Simulation summary

Q: What does HSE06 give for Rb₂ScInO₄ in P3̄m1, No. 164?
A: The calculated energy band gap is 4.2 eV.

Q: What does r²SCAN give for MgAu₂ in I4/mmm, No. 139?
A: The calculated energy band gap is 0.0 eV.

Task: estimate the HSE06 result for the (112̄0) Na₃Cl₂Br surface in P6̄m2, No. 187 (6.0-Å-thick slab).
Answer: calculated energy band gap 5.1 eV

Task: estimate the PBE0 result for zinc-blende GaSb.
Answer: calculated energy band gap 1.5 eV
As measured, it has a band gap of 0.73 eV (zinc blende, 300 K, direct).

Task: estimate the r²SCAN result for SrCdBiH in P3̄m1, No. 164.
Answer: calculated energy band gap 0.4 eV

Q: What does HSE06 give for ilmenite-type MgGeO₃?
A: The calculated energy band gap is 5.9 eV.
When MgGeO3 (Pbca) is measured, the optical gap is 5.68 eV (polycrystal, 295 K, diffuse reflectance).

Task: estimate the PBE0@PBE result for a two-dimensional crystal of Bi₂Sb₄Se₆Te₃ in C2/m, No. 12 (layer number N = 1).
Answer: calculated energy band gap 1.8 eV

Task: estimate the PBE0@PBE result for wurtzite MgO (+3% biaxial strain in (112̄0), no Poisson relaxation).
Answer: calculated energy band gap 5.5 eV
In the lab, unstrained MgO (Fm-3m) shows a band gap of 7.8 eV.

Q: What does an optimally tuned hybrid with spin-orbit coupling give for K₂AgAsSe₄ in I4̄2m, No. 121?
A: The calculated energy band gap is 2.0 eV.

Q: What does LDA give for AlBAs₂ in P4̄m2, No. 115?
A: The calculated energy band gap is 0.6 eV.

Q: What does HSE06@PBE give for beta-NaN₃?
A: The calculated energy band gap is 5.3 eV.

Task: estimate the r²SCAN result for Ru₂Pd₂Be₃ in I4/mmm, No. 139.
Answer: calculated energy band gap 0.0 eV

Task: estimate the HSE06 result for HfZrI₄ in P2₁/m, No. 11.
Answer: calculated energy band gap 0.7 eV

Q: What does PBE give for Zr3Ru3V2Si in P-6?
A: The calculated energy band gap is 0.0 eV.

Q: What does G0W0 with spin-orbit coupling give for MgCd(SeO₃)₂ in P2₁/c, No. 14?
A: The calculated energy band gap is 6.1 eV.

Q: What does r²SCAN give for CaSSe₄ in Cmcm, No. 63?
A: The calculated energy band gap is 0.0 eV.